Computed values

SOGGA predicts that Ta4GaC2As (P-6m2) has a volume of 14 Å³/atom.
PBEsol predicts that SrHfNiAs2 (I-4m2) has a lowest optical phonon at the zone centre (negative if imaginary) of 82.69 cm⁻¹.
r2SCAN+U predicts that orthorhombic Ni2CoO5B (Pbam) has an effective density of valence states at 300 K of 3.4e+19 per cm³, a distance to the next valence band of its spin of 0.05 eV and a distance to the valence top of the other spin of 0.43 eV.
PET-OMat-S (machine-learned potential) predicts that epsilon-Ag3Sn (Pmmn) has a volume of 19 Å³/atom. When Ag3Sn (Pmmn) is measured, the volume is 18.49 Å³/atom (diffraction).